Computed values

Calculations on Rb2Ca2AsSb (P4mm) with PET-MAD-S 1.6 (machine-learned potential) yield a formation energy of -1.02 eV/atom.
With DFT (r2SCAN), we obtain for In₅Ga (Cmmm) a unscreened plasma energy of free electrons of 9.87 eV, a least unscreened plasma energy over polarisations of 9.42 eV, a lowest plasmon of 11.36 eV, a plasmonic quality −ε1/ε2 at 633 nm of 2.2, a sunlight absorbed by an opaque piece of 10 % and a daylight through a 10 nm film of 13 %.
With DFT (r2SCAN), we obtain for zircon-type lutetium phosphate an elastic constant C44 of 87.74 GPa, a Poisson's ratio (Hill average) of 0.293, a longitudinal speed of sound in a polycrystal of 6.432 km/s, a transverse speed of sound in a polycrystal of 3.482 km/s and an elastic Debye temperature of 512.8 K. As measured, LuPO4 (I41/amd) has a C44 of 84.6 GPa (Brillouin scattering), a Poisson's ratio of 0.31 (Hill average of elastic constants measured by Brillouin scattering), a longitudinal speed of sound of 6.396 km/s (single crystal, Hill average of earlier measured single-crystal elastic constants), a transverse speed of sound of 3.351 km/s (single crystal, Hill average of earlier measured single-crystal elastic constants) and a Debye temperature of 495.1 K (single crystal, from elastic constants).
With DFT (r2SCAN), we obtain for the (10-11) facet of V₃Mo₃Sb₂ (R32) (top layer V, then VMoSb and, on the other side, top layer VMoSb, then Mo) a mean surface energy of 2.11 J/m² and a mean tensile surface stress averaged over directions of 2.0 N/m.
Calculations on the Rh(110)/Cu₃VS₄(110) interface with r2SCAN+rVV10 (remark: this method failed a lab check: work of separation) yield a work of separation of 2.49 J/m².
With r2SCAN+rVV10, we obtain for the Ba₃W₂O₉(01-12)/Cs₂PbCl₆(110) interface a work of separation of 0.208 J/m², a shortest distance across of 3.09 Å and an interface dipole of 0.137 eV.
With DFT (r2SCAN), we obtain for CsK3Sb2O5 (Cm) a calculated band gap of 3.35 eV.
With DFT (r2SCAN), we obtain for As₄Se₄ (tetraarsenic tetraselenide) (P2₁/c) a volume of 29.3 Å³/atom. In the lab, it shows a volume of 26.68 Å³/atom (diffraction).
With DFT (r2SCAN), we obtain for the (110) facet of FeNi₂₄Ga₄Ge₃ (Pm-3m) a surface energy of 2.18 J/m2.
Calculations on Y3Al4Si2 (P-62m) with DFT (r2SCAN) yield a unscreened plasma energy of free electrons of 2.32 eV, a least unscreened plasma energy over polarisations of 2.01 eV, a lowest plasmon of 15.18 eV, a sunlight absorbed by an opaque piece of 42 %, a daylight through a 10 nm film of 15 % and a width of hyperbolic range of 0.00 eV.
Calculations on KScTe2 (P63/mmc) (on the lattice of RbScTe2) with DFT (PBEsol) yield a lowest optical phonon at the zone centre (negative if imaginary) of 27.30 cm⁻¹.
Calculations on WRuN2 (P3m1) with hybrid DFT (HSE06) (remark: doubtful: it relaxed to a cell whose proportions differ from the given one's by over 8%) yield a lowest optical phonon at the zone centre (negative if imaginary) of 105.9 cm⁻¹.
With DFT (r2SCAN), we obtain for CaAuBi (P6₃mc) a lowest optical phonon at the zone centre (negative if imaginary) of 46.18 cm⁻¹.
Calculations on Rb₄Au₂BiSb (Amm2) with r2SCAN+rVV10 yield a bulk over shear modulus of 2.70, a longitudinal sound speed of 2.11 km/s, a transverse sound speed of 1.05 km/s, a mean sound speed of 1.18 km/s, a Debye temperature of 105 K and a minimum lattice thermal conductivity of 0.21 W/(m K).
With r2SCAN+U, we obtain for pyrochlore yttrium pyrogermanate (Fd-3m) a density of 5.93 g/cm³ and an energy above competing phases of -48 meV/atom.
With hybrid DFT (HSE06), we obtain for CaBeNbN₃ (P2₁/m) a calculated least direct gap of 1.74 eV and a calculated band gap with spin-orbit coupling of 1.74 eV.
With DFT (r2SCAN), we obtain for YSc₂Sb (Cmcm) a calculated band gap of 0.00 eV.
Calculations on Al₀.₇₆Hf₀.₁₃Zr₀.₁₁O₀.₈₆N₀.₅₁ glass with r2SCAN with HSE06's shift (remark: a learned potential made the glass) yield a calculated Tauc gap of 3.912 eV and a refractive index at 633 nm of 2.004.
With DFT (r2SCAN), we obtain for CuV₂Se₂S₂ (F-43m) a mean Bader basin volume (Cu) of 13.8 Å³, a mean Bader basin volume (V) of 9.8 Å³, a mean Bader basin volume (Se) of 25.2 Å³ and a mean Bader basin volume (S) of 22.4 Å³.
Calculations on SrPdAgSi₂ (I-4m2) with DFT (r2SCAN) yield a mean Bader charge (Sr) of 1.39 e, a mean Bader charge (Pd) of -0.69 e, a mean Bader charge (Ag) of -0.38 e and a mean Bader charge (Si) of -0.16 e.
With r2SCAN+U, we obtain for Tl₃Zn₂VF₉ (P-3m1) a mean Bader charge (Tl) of 0.88 e, a mean Bader charge (Zn) of 1.52 e, a mean Bader charge (V) of 1.62 e and a mean Bader charge (F) of -0.81 e.
With r2SCAN+rVV10 shifted to the HSE06 gap, we obtain for CsKAgP (P21/m) an onset of direct absorption at 10 per μm of 2.47 eV and an efficiency of an ideal solar cell 0.5 μm thick by direct absorption of 22.9 %.
With derived from HSE06, and from the study of self-trapping (r2SCAN+rVV10, with the carrier's self-interaction removed), with any spin-orbit correction, we obtain for β-rubidium oxalate a calculated band gap, with any spin-orbit shift, less the depth of the self-trapped hole's level of 1.49 eV.
Calculations on C10H11FeN4O3S (P-1) with r2SCAN+rVV10 yield an electron density of states mass of 14 m_e, an effective density of conduction states at 300 K of 1.4e+21 per cm³, a distance to the next conduction band of its spin of 0.27 eV, a hole mass of 19 m_e, a hole density of states mass of 11 m_e and an effective density of valence states at 300 K of 9.1e+20 per cm³.
Calculations on SrPt₂AlSn (P2₁/m) with DFT (r2SCAN) yield a states at the Fermi level of 0.56 per eV per atom.
With r2SCAN+rVV10, we obtain for MgBe₅Pd₂Te₈ (P-4m2) a volume of 24.6 Å³/atom.
With DFT (r2SCAN), we obtain for HgTl₂PbCl₄ (C2/m) (biaxial ε∥ = -2%, (100) plane) a volume of 30.9 Å³/atom.
With r2SCAN+rVV10, we obtain for BaV₂F₁₂ (C2) a highest phonon frequency of 807 cm-1, a highest longitudinal phonon frequency at gamma of 807 cm-1, a mean phonon frequency of 312 cm-1, a Debye temperature of the mean phonon frequency of 598 K, a widest phonon gap of 106 cm-1 and a zero point energy of 58.0 meV/atom.
With r2SCAN+SOC, we obtain for hole carriers in YBiS₃ (P2₁/m) a Seebeck coefficient at 600 K (doping 1e+18 per cm³) of 572 μV/K, a Seebeck coefficient at 600 K (doping 1e+19 per cm³) of 374 μV/K, a Seebeck coefficient at 600 K (doping 1e+20 per cm³) of 187 μV/K and a Seebeck coefficient at 600 K (doping 1e+21 per cm³) of 66 μV/K.
Calculations on La₃ZrN₄ (P-1) with DFT (r2SCAN) yield a density of 6.93 g/cm³, an energy above competing phases of 32 meV/atom, a cohesive energy of 6.19 eV/atom and a states at Fermi level of 0.22 per eV per atom.
Calculations on Ta9O21(PO4) (I-4) with DFT (r2SCAN) yield a strongest infrared line of 796 cm-1, a strongest infrared line's intensity of 19631 km/mol, a total infrared intensity of 65216 km/mol and a highest polar longitudinal frequency of 1120 cm-1.
Calculations on RbBBr4 (Pmn21) with hybrid DFT (HSE06) yield a calculated least direct gap of 6.05 eV and a calculated band gap with spin-orbit coupling of 5.85 eV.